Computed values

Formula & Space group & Case & experimental value & Theory & Result \\
\hline
monoclinic Li$_{2}$MoP$_{2}$O$_{8}$ & #9 & - & - & r2SCAN+U & hole effective mass along the a axis 2.5 m0; hole eff. mass (b direction) 3.6 m0 \\
WPS5 & C2/c & - & - & r2SCAN+SOC & electronic DOS in a window of about ±0.4 eV centered on the Fermi energy 0.323 states/eV per atom \\
triclinic C$_{8}$H$_{12}$N$_{4}$ & #2 & at 0.5 GPa & C8H12N4 (P-1) at ambient pressure: volume 9.86 Å³/atom (183 K, diffraction) & PET-OMAD-S+D3(BJ) (machine-learned potential) & atomic volume 8.6 Å^3/atom \\
tetragonal Pt$_{4}$PdSr$_{2}$Si$_{3}$ & #115 & - & - & r²SCAN & ρλ figure of merit along the worst transport axis 26.2 ×10⁻¹⁶ Ω m² \\